Calculated properties

alpha-Sc, -4.5% axial strain in the [0001] direction
functional: PET-OMAD-S (machine-learned potential)
lowest ω_opt(Γ) (< 0 if imaginary): 139.9 cm⁻¹

AlP (space group I-4m2)
functional: PET-OMAD-S (machine-learned potential)
bulk modulus B: 83 GPa
expt.: AlP (F-43m): bulk modulus 95 GPa

RuWB (space group Cmcm, No. 63), spin polarization neglected
functional: r²SCAN
shear modulus: 154 GPa
elastic modulus (E): 396 GPa

B1 SrS, (111) biaxial strain, ε = +4.5%
functional: GGA-PBEsol
strain energy Es: 29.11 meV per atom
average in-plane normal stress (+ tensile, − compressive): 3.729 GPa

Mg2LaCa (space group Fm-3m, No. 225)
functional: GGA-PBEsol
logarithmic average phonon frequency ω_log: 12.1 meV
London penetration depth λL in the clean limit: 66 nm
coherence length ξ of the defect-free superconductor: 1012 nm
λ × mean-squared phonon energy: 102 meV²

O4-CoLiO2 (space group P6_3mc, No. 186)
functional: r²SCAN+U
formation energy from the elements: -1.66 eV per atom
expt.: CoLiO2 (R-3m): formation enthalpy -679.6 kJ/mol (powder, 300 K)

Al3PSb2 (space group I-4m2, No. 119)
functional: GGA-PBEsol
formation energy from the elements: -0.21 eV per atom

rutile-type RuO2, -0.5% axial strain in the [110] direction
functional: GGA-PBEsol
strain averaged over the two transverse directions: 0.087 %

SrMg3Ge (space group I4mm)
functional: r²SCAN
mass per unit volume: 2.98 g/cm^3
energy relative to competing phases: 69 meV per atom
cohesion energy: 2.48 eV per atom
total density of states (TDOS) at EF: 0.26 per eV per atom

Pd2LuGd2 (space group R-3, No. 148)
functional: r²SCAN
net magnetic moment μ: 0.00 μB per atom

BaPbSnO3 (space group P21/m)
functional: r²SCAN
electron effective mass for density of states calculations: 0.52 m0
electron effective mass in the lightest direction: 0.28 m0
maximum directional electron effective mass: 0.61 m0
energy of the next band above the CBM at the same k-point, relative to the CBM: 0.03 eV
hole density-of-states effective mass: 0.33 m0
mh* along the lightest direction: 0.23 m0

K2O2 (space group Immm)
functional: G0W0 with the Bethe-Salpeter equation (from r²SCAN)
remark: estimated for the indirect exciton, with the direct one at 3.51 eV
calculated Eg^opt (G0W0+BSE): 3.32 eV

HgK4P2 (space group R-3m, No. 166)
functional: r²SCAN+rVV10 with independent particles and r²SCAN+rVV10's gap
IPA optical dielectric constant: 5.64
spread of the absorption onset energy E_onset between polarisations: 0.08 eV

CuSi2P3 (space group Imm2, No. 44)
functional: GGA-PBEsol
average linear CTE at room temperature from full quasi-harmonic PBEsol calculations: 4.4 ppm/K
PBEsol thermal expansion mode cancellation ratio −α_neg/α_pos at room temperature: 20 %

SnLaPbF7 (space group Cm, No. 8), element: F, temperature: 800, vacancies: 0
functional: PET-MAD corrected by r²SCAN, by classical dynamics
log Dtr (or upper bound) for F in the ideal lattice from DFT-corrected MLIP MD at T = 800 K: -4.99 cm²/s
log₁₀ of the 800 K F ionic conductivity σ (defect-free lattice, may be an upper limit): 0.32 log₁₀ of S/cm
activation energy of fluorine self-diffusion in the defect-free crystal from molecular dynamics with a DFT-corrected interatomic potential: 0.29 eV

MgCd2S2Se (space group I-4m2, No. 119)
functional: PBE0@PBE
calculated Eg^dir: 3.010 eV